DFT results

Within PET-OMat-S (machine-learned potential), ThCr2Si2-type BaPd2As2 [I4/mmm] (under 3 GPa pressure) is found to have a volume of 21 Å³/atom.
Tl5CrBr8 [Cmmm] was studied in r2SCAN+U+rVV10, where its distance to the next valence band of its spin equals 0.00 eV.
Holes in monoclinic Sr3B2S6 [C2/c] was studied in HSE06 + SOC, where its Seebeck coefficient at 900 K (doping 1e+18 per cm³) equals 729 μV/K, its Seebeck coefficient at 900 K (doping 1e+19 per cm³) equals 530 μV/K, its Seebeck coefficient at 900 K (doping 1e+20 per cm³) equals 332 μV/K and its Seebeck coefficient at 900 K (doping 1e+21 per cm³) equals 136 μV/K.
Within r2SCAN with hybrid band edges, a Sc0.8Ba0.2O1.4/4H-SiC gate stack (remark: a learned potential made the glass) is found to have a hole barrier of 1.916 eV.
orthorhombic Na2BaHgSb2 [Pmc21] was studied in r2SCAN+rVV10, where its shear modulus equals 14 GPa and its Young's modulus equals 36 GPa.
Within r²SCAN, Ni4Pd3Pt [I4/mmm] is found to have a states at Fermi level with spin-orbit coupling of 1.25 per eV per atom.
rhombohedral Na3Cr3SiSe8 [R-3m] was studied in r²SCAN, where its hole mass (in the ab plane) equals 0.58 m_e and its hole mass (along c) equals 18 m_e.
A neutral Ni-on-Hf antisite in Hf2CoNi3Si4 [P-4m2] (40-atom cell) was studied in r²SCAN, where its density of states within about 0.4 eV of the Fermi level equals 0.501 states/eV per atom, its spin polarisation near the Fermi level equals 3.41 %, its net spin moment of the cell equals 4.087 μB and its largest spin moment on one atom equals 0.876 μB.
Within r²SCAN, Ti2SiN4 [P-42m] is found to have a formation energy of -1.2 eV/atom.
Within r²SCAN, tetragonal Fe6GaGe [P4/mmm] is found to have a log moment slope with log volume of 0.77 and a hydrostatic bulk modulus of 160 GPa.
Within r2SCAN+U, triclinic CrTa2O6 [P-1] is found to have an energy above hull of 22 meV/atom, a density of 8.12 g/cm³ and a formation energy with spin-orbit coupling of -2.910 eV/atom.
MgPt5Ge [P4/mmm] was studied in r²SCAN, where its interband ε2 (3 eV) equals 15 and its interband ε2 (5 eV) equals 6.2.
orthorhombic BaSrCa2Sn2 [Pmn21] was studied in HSE, where its mean distance from Sr to its 16 nearest neighbours equals 4.054 Å.
Within BLYP, tetragonal TaP [I41md] is found to have a calculated band gap of 0.0 eV. Experiment gives it a band gap of 0 eV (metallic, no gap).
Holes in tetragonal Zn5In2S8 [I-4m2] was studied in r2SCAN + SOC, where its highest power factor over relaxation time (300 K) equals 17 ×10¹⁰ W/(m K² s), its highest power factor over relaxation time (600 K) equals 38 ×10¹⁰ W/(m K² s) and its highest power factor over relaxation time (900 K) equals 47 ×10¹⁰ W/(m K² s).
amorphous Ge21S44Te35 was studied in r2SCAN+rVV10 (remark: a learned potential made the glass; the alloy has partly unmixed), where its density equals 3.96 g/cm³.